Calculated properties

With r2SCAN, we obtain for Ag4Zn (space group #87) a formation energy of -0.01 eV/atom.
Calculations on K4La3NpTe8 (space group R-3m) with r2SCAN+rVV10 yield a formation energy of -1.67 eV/atom.
Calculations on GdNi (space group Cmcm) with MACE-MPA-0 (a learned potential that was trained on PBE), at its own relaxed structure and not DFT's yield a formation energy of -0.40 eV/atom. In the lab, it shows a formation enthalpy of -60.6 kJ/mol (powder, direct synthesis calorimetry).
Calculations on RbTl2In3Cl6 (space group #12) with r2SCAN+rVV10 yield a formation energy of -1.23 eV/atom.
Calculations on Cs2CeCl6 (space group #225) with r2SCAN+rVV10 yield a formation energy of -2.42 eV/atom. Experimentally, Cs2CeCl6 (phase not stated) has a formation enthalpy of -1974.1 kJ/mol (298 K).
With HSE06, we obtain for BeAg2SnTe4 (space group #121) a formation energy of -0.26 eV/atom.
With PBEsol, we obtain for hexagonal VSi2 a formation energy of -0.59 eV/atom. In the lab, VSi2 (P6422) shows a formation enthalpy of -30 kcal/mol (298 K).
With r2SCAN, we obtain for BaZnIrO5 (space group #15) a formation energy of -1.59 eV/atom.